Simulation summary

RbKHgZnAs$_2$ (P3m1) by r²SCAN+rVV10 => hull distance 39 meV atom⁻¹, E$_{coh}$ 2.20 eV/atom, total DOS at the Fermi energy 0.02 per eV per atom, γ$_{band}$ 0.30 mJ/(mol K²), density 5.20 g/cm^3, formation enthalpy with spin-orbit coupling -0.496 eV/atom
Rb$_2$CuBrCl$_2$I (Amm2) by PBEsol+DMFT (remark: not the ground state) => electronic specific heat coefficient 13.916 mJ/(mol K²)
TiTaW (P3m1) by PBEsol+DMFT => electronic specific heat coefficient 8.133 mJ/(mol K²)
amorphous Zr73Co27 by r2SCAN meta-GGA (remark: a learned potential made the glass) => vibrational entropy at 300 K 4.57 k_B per atom, zero point energy E$_{ZP}$ 25.6 meV atom⁻¹
Ti$_2$Sn (I4/mmm), +2.4% [001]/[100] shear strain by PBEsol+DMFT => electronic specific heat coefficient 9.927 mJ/(mol K²)
Ba5PdAu2O (Cmc21) by r2SCAN meta-GGA => hull distance 36 meV atom⁻¹, E$_{coh}$ 3.74 eV/atom, total DOS at the Fermi energy 0.43 per eV per atom, γ$_{band}$ 9.09 mJ/(mol K²), density 6.38 g/cm^3, formation enthalpy with spin-orbit coupling -1.075 eV/atom
Pt$_2$Cu (Cmcm) by r2SCAN meta-GGA => hull distance 27 meV atom⁻¹, E$_{coh}$ 5.21 eV/atom, total DOS at the Fermi energy 0.66 per eV per atom, γ$_{band}$ 4.68 mJ/(mol K²), density 17.74 g/cm^3, formation enthalpy with spin-orbit coupling -0.117 eV/atom
Zr$_6$IrZn$_5$ (Cmmm) by r2SCAN meta-GGA => hull distance 38 meV atom⁻¹, E$_{coh}$ 4.46 eV/atom, total DOS at the Fermi energy 0.46 per eV per atom, γ$_{band}$ 13.0 mJ/(mol K²), density 8.10 g/cm^3, formation enthalpy with spin-orbit coupling -0.409 eV/atom
BaMgMoO$_5$ (P-1) by PET-MAD, harmonic, on a structure that the potential relaxed and DFT didn't => upper-to-lower edge frequency ratio of the lowest phonon band gap (machine-learning potential, 1 if no gap) 1.11, E$_{ZP}$ (ML potential) 64.4 meV atom⁻¹, vibrational entropy at 298 K by a learned potential 186.4 J/(mol K)
Y5In2Ge2 (Cmce) by r2SCAN meta-GGA => hull distance 78 meV atom⁻¹, E$_{coh}$ 4.44 eV/atom, total DOS at the Fermi energy 0.66 per eV per atom, γ$_{band}$ 13.95 mJ/(mol K²), density 5.67 g/cm^3
delta1-molybdenum mononitride (MoN) by r2SCAN meta-GGA => hull distance 140 meV atom⁻¹, E$_{coh}$ 5.62 eV/atom, total DOS at the Fermi energy 0.53 per eV per atom, γ$_{band}$ 2.48 mJ/(mol K²), density 9.06 g/cm^3 [experimental value: MoN (phase not stated): density 9180 kg/m³]
Sc2TiO (P63/mmc) by PBEsol+DMFT => electronic specific heat coefficient 9.500 mJ/(mol K²)
Ni2TiO4 (Fd-3m) by r²SCAN, quasi-harmonic to first order, at constant pressure, with the electrons' part, if any => constant-pressure heat capacity C$_p$ at 300 K computed with the r2SCAN functional 135.1 J/(mol K)
Ni$_4$SnSb (P4mm), +3% [001]/[110] shear strain by PBEsol+DMFT => electronic specific heat coefficient 12.996 mJ/(mol K²)
NiSbO4 (I41md) by r²SCAN+U => hull distance 67 meV atom⁻¹, total DOS at the Fermi energy 0.03 per eV per atom, γ$_{band}$ 0.42 mJ/(mol K²), density 6.37 g/cm^3, formation enthalpy with spin-orbit coupling -1.349 eV/atom
CeIrH$_3$ (Cmcm) by r2SCAN meta-GGA => hull distance 11 meV atom⁻¹, E$_{coh}$ 4.25 eV/atom, total DOS at the Fermi energy 0.21 per eV per atom, γ$_{band}$ 2.50 mJ/(mol K²), density 9.94 g/cm^3, formation enthalpy with spin-orbit coupling -0.628 eV/atom
La4SnSeS2 (P2/m) by r²SCAN+rVV10 => hull distance 34 meV atom⁻¹, E$_{coh}$ 5.66 eV/atom, total DOS at the Fermi energy 0.40 per eV per atom, γ$_{band}$ 7.52 mJ/(mol K²), density 5.95 g/cm^3, formation enthalpy with spin-orbit coupling -2.011 eV/atom
tetragonal HoFe2B2 (holmium iron boride) (I4/mmm, #139) by PBEsol+DMFT => electronic specific heat coefficient 22.390 mJ/(mol K²)
Mn2ZnAl (P4/mmm) by r2SCAN meta-GGA => hull distance 23 meV atom⁻¹, E$_{coh}$ 3.08 eV/atom, total DOS at the Fermi energy 0.52 per eV per atom, γ$_{band}$ 4.88 mJ/(mol K²), density 5.95 g/cm^3
cesium titanium trichloride (CsTiCl$_3$) (C2/m) by r²SCAN+U+rVV10 => phonon contribution to the entropy (T = 50 K) 33.0 J/(mol K), phonon contribution to the entropy (T = 100 K) 79.0 J/(mol K), phonon contribution to the entropy (T = 200 K) 148.0 J/(mol K), phonon contribution to the entropy (T = 298 K) 194.0 J/(mol K), phonon contribution to the entropy (T = 600 K) 278.5 J/(mol K), phonon contribution to the entropy (T = 1000 K) 342.0 J/(mol K)
NbVMo14 (Cmmm) by r2SCAN meta-GGA => hull distance 5 meV atom⁻¹, E$_{coh}$ 5.67 eV/atom, total DOS at the Fermi energy 0.49 per eV per atom, γ$_{band}$ 18.4 mJ/(mol K²), density 9.89 g/cm^3
corundum-type Mg$_4$Ta$_2$O$_9$ (P-3c1) by harmonic phonons in HSE06 (as a correction to r²SCAN's) => vibrational contribution to the entropy at T = 298 K at the HSE06 level 246 J/(mol K), heat capacity at 298 K in the harmonic approximation (HSE06) 276 J/(mol K), HSE06 ratio of the top to the bottom of the first phonon gap (1 if gapless) 1.21, HSE06 highest zone-center phonon frequency without the non-analytical correction 830 cm-1, wavenumber of the largest imaginary mode at the HSE06 level (written as negative, 0 if absent) 0 cm-1, minimum Γ-point optical mode frequency with the HSE06 hybrid functional (imaginary modes negative) 77 cm-1 [experimental value: highest zone-centre phonon 823 cm⁻¹ (powder, 84 K, Raman scattering)]
NiCu$_2$Zn$_6$ (P-3m1) by r2SCAN meta-GGA => hull distance 62 meV atom⁻¹, E$_{coh}$ 2.46 eV/atom, total DOS at the Fermi energy 0.22 per eV per atom, γ$_{band}$ 4.77 mJ/(mol K²), density 8.37 g/cm^3
Mg$_2$MnSbO$_6$ (P1) by r²SCAN+U => C$_V$ at 50 K 13 J/(mol K), C$_V$ at 100 K 55 J/(mol K), C$_V$ at 200 K 138 J/(mol K), C$_V$ at 298 K 183 J/(mol K), C$_V$ at 600 K 229 J/(mol K), C$_V$ at 1000 K 242 J/(mol K)
non-crystalline SiC$_{2.03}$ (2.208 g/cc) by r²SCAN+rVV10 (remark: a learned potential made the glass) => vibrational entropy at 300 K 1.27 k_B per atom, zero point energy E$_{ZP}$ 117 meV atom⁻¹
La2Au3 (I4/mmm) by r2SCAN meta-GGA => hull distance 49 meV atom⁻¹, E$_{coh}$ 4.47 eV/atom, total DOS at the Fermi energy 0.57 per eV per atom, γ$_{band}$ 6.75 mJ/(mol K²), density 11.45 g/cm^3, formation enthalpy with spin-orbit coupling -0.851 eV/atom
VMn$_2$Si (Fm-3m), 7.5 GPa by PBEsol+DMFT => electronic specific heat coefficient 10.656 mJ/(mol K²)
non-crystalline Hf$_{18.4}$Zr$_{16.3}$O$_{56.8}$N$_{8.5}$ by r²SCAN+rVV10 (remark: a learned potential made the glass) => vibrational entropy at 300 K 2.37 k_B per atom, zero point energy E$_{ZP}$ 67.8 meV atom⁻¹
Pt$_7$Pd$_2$ (P-31m) by PBEsol+DMFT => electronic specific heat coefficient 43.758 mJ/(mol K²)
In$_2$SnGeP$_4$ (Fmm2) by r2SCAN meta-GGA => hull distance 108 meV atom⁻¹, E$_{coh}$ 3.29 eV/atom, total DOS at the Fermi energy 0.09 per eV per atom, γ$_{band}$ 1.60 mJ/(mol K²), density 4.69 g/cm^3, formation enthalpy with spin-orbit coupling -0.099 eV/atom
LaBi$_2$Cu$_2$O$_4$Se$_2$ (I4/mmm) by r²SCAN+rVV10 => hull distance 0.0 meV atom⁻¹, E$_{coh}$ 4.66 eV/atom, total DOS at the Fermi energy 0.21 per eV per atom, γ$_{band}$ 5.5 mJ/(mol K²), density 7.86 g/cm^3, formation enthalpy with spin-orbit coupling -1.456 eV/atom
In$_4$PAs$_2$Sb (P-42m) by GGA-PBEsol => lowest zone-center optical phonon frequency (negative if imaginary) 45.70 cm-1, mean coefficient of linear thermal expansion at T = 300 K 4.427 ×10⁻⁶ K⁻¹, Grüneisen coefficient at a temperature of 300 K 0.528, isobaric heat capacity at 300 K 189.68 J/(mol K), S(298.15 K) 314.16 J/(mol K)